Simulation summary

r2SCAN+rVV10 predicts that CsSrGaH6 (space group F-43m, No. 216) has a formation energy of -0.17 eV/atom.
DFT-PBE gives NiSiSe (space group P213, No. 198) a formation energy of -0.29 eV/atom.
r2SCAN+rVV10 predicts that BaGa2SnTe6 (space group P1) has a formation energy of -0.67 eV/atom.
DFT-r2SCAN gives HfSnO3 (space group Pnma) a formation energy of -2.65 eV/atom.
DFT-r2SCAN gives B3AsO6 (space group C2, No. 5) a formation energy of -2.22 eV/atom.
DFT-PBE gives NbFe6Ge6 (space group P6/mmm, No. 191) a formation energy of -0.18 eV/atom.
Experimentally, NiGa (Pm-3m) has a formation enthalpy of -89.7 kJ/mol, or -0.465 eV per atom (by high-temperature direct synthesis calorimetry). DFT-r2SCAN predicts that NiGa (space group P213) has a formation energy of -0.40 eV/atom.
DFT-PBE predicts that Y2CrVO6 (space group P21/c, No. 14) has a formation energy of -2.85 eV/atom.
DFT-r2SCAN gives BaSrSiO4 (space group Cmc21, No. 36) a formation energy of -3.19 eV/atom.
DFT-r2SCAN predicts that BaAgSb (space group P63/mmc, No. 194) has a formation energy of -0.93 eV/atom.
DFT-r2SCAN predicts that LuYAl2O6 (space group Pmc21) has a formation energy of -3.62 eV/atom.
Experimentally, Ag2F (P-3m1) has a formation enthalpy of -211 kJ/mol (298.15 K). DFT-r2SCAN predicts that Ag2F (space group I4/mmm, No. 139) has a formation energy of -0.80 eV/atom.
DFT-r2SCAN predicts that W2Co5Al3 (space group R-3m, No. 166) has a formation energy of -0.28 eV/atom.
DFT-r2SCAN gives PdTiF6 (space group P312, No. 149) a formation energy of -2.82 eV/atom.
DFT-PBEsol gives delafossite CuGaO2 a formation energy of -1.41 eV/atom.
DFT-HSE06 predicts that BiCuO2 (space group P4/nmm) has a formation energy of -0.59 eV/atom.